## MnCoMgF6 in Cmmm
r2SCAN+U results
formation enthalpy: -3.05 eV/atom

## MoTiN2 in Imm2, -1.6% biaxial strain parallel to (001)
GGA-PBEsol results
shear modulus (VRH average): 269.1 GPa
polycrystalline Young's modulus (Hill): 652.8 GPa
E_strained − E_unstrained: 13.61 meV/atom
average in-plane stress (σ_xx + σ_yy)/2 (tensile > 0): -14.19 GPa
Poisson's ratio (Voigt–Reuss–Hill average): 0.213
polycrystalline longitudinal elastic wave velocity v_l: 9.835 km s⁻¹

## Fe2As in P4/nmm
r2SCAN+rVV10 results
net magnetization: 0.00 μ_B/atom

## zinc-blende CdS, -1.2% biaxial strain parallel to (001)
GLLB-SC results
harmonic average of the effective mass of holes over crystal directions: 0.406 mₑ
lab value: unstrained CdS (phase not stated): hole mass 0.8 m_e (weighted average)

## KBC7 in P-6m2, temperature: 300
Boltzmann equation in r2SCAN results
Tr(κ_L)/3 at 300 K from DFT (r2SCAN) and the Boltzmann transport equation: 73.43 W/(m·K)

## MgGeN2 in P3m1
r2SCAN meta-GGA results
atomic volume: 11.9 Å³/atom

## Ag2Li4Sb4S9 in C2/m
r2SCAN meta-GGA results
formation enthalpy: -0.61 eV/atom

## Au3Cs3SbP in R3m
r2SCAN meta-GGA results
atomic volume: 35.5 Å³/atom

## GaRh3 in I4/mmm
GGA-PBE results
calculated density: 11.14 g cm⁻³
energy relative to competing phases: 14 meV/atom
cohesion energy: 5.27 eV/atom
DOS(E_F): 0.74 per eV per atom

## BAs with Ge impurities at 10^20.05 cm⁻³, grown at 900 °C under conditions corresponding to 0.5 on a scale from anion-poor (0) to anion-rich (1)
r2SCAN results
log₁₀ of the free-hole density n_h in cm⁻³: 20.04
acceptor ionization energy: 0.0503 eV
log10 of the solid solubility limit in atoms/cm³: 18.61
supersaturation in energy terms: 0.682 eV

## NiTcO3 in R3
r2SCAN+U results
net magnetization: 0.00 μ_B/atom

## Mg3Sb2 in P-3m1, -0.5% [11-20] uniaxial strain
GGA-PBEsol results
lowest ω_opt(Γ) (< 0 if imaginary): 75.21 cm-1

## fluorite-type NbH2 in Fm-3m, +2.4% uniaxial strain along [001]
GGA-PBEsol results
lowest ω_opt(Γ) (< 0 if imaginary): 1098 cm-1
phonon-limited basal-plane resistivity at 300 K: 12.69 μΩ-cm
phonon resistivity ρ_ph parallel to c at T = 300 K: 10.78 μΩ-cm
λ: 0.406
electron mean free path (EMFP) at 300 K: 7.182 nm

## YZnGe in P-6m2
r2SCAN meta-GGA results
calculated density: 6.20 g cm⁻³
energy relative to competing phases: 27 meV/atom
DOS(E_F): 0.38 per eV per atom

## BN in F-43m, pressure: 10 GPa
GW (G0W0@PBE) results
theoretical minimum direct energy gap: 11.10 eV
lab value: BN (hexagonal (layered), P63/mmc): smallest direct gap 6.42 eV (film, 300 K, photocurrent excitation spectroscopy)

## Co2BaF6 in Pmmn
r2SCAN meta-GGA results
calculated density: 4.66 g cm⁻³
cohesion energy: 4.73 eV/atom

## SrLiN2 in Pnma
r2SCAN meta-GGA results
calculated density: 3.67 g cm⁻³
energy relative to competing phases: 153 meV/atom
cohesion energy: 3.68 eV/atom
DOS(E_F): 0.28 per eV per atom

## Zn3Cs2N2S in P-62m
r2SCAN meta-GGA results
atomic volume: 25.7 Å³/atom

## RhCd3RbO5 in P2/m
r2SCAN meta-GGA results
formation enthalpy: -1.16 eV/atom

## Mn5Li2O11 in C2/m
r2SCAN+U results
calculated density: 4.14 g cm⁻³

## Sb2SeI in P-3m1
r2SCAN with spin-orbit coupling results
r2SCAN+SOC band gap: 0.28 eV
non-trivial energy gap calculated with r2SCAN: 0.28 eV

## BaB2Se6 in Cmce
r2SCAN+rVV10 results
formation enthalpy: -0.69 eV/atom

## W2Fe3Sr3O12 in C2
r2SCAN+U results
maximum atomic magnetic moment μ_max: 3.45 μB
saturation magnetic polarisation J_s: 0.00 T
energy by which FM order is favored over the best competing order: -4 meV per magnetic atom

## CoMn in R-3m
r2SCAN meta-GGA results
calculated density: 7.72 g cm⁻³
cohesion energy: 3.95 eV/atom
DOS(E_F): 0.89 per eV per atom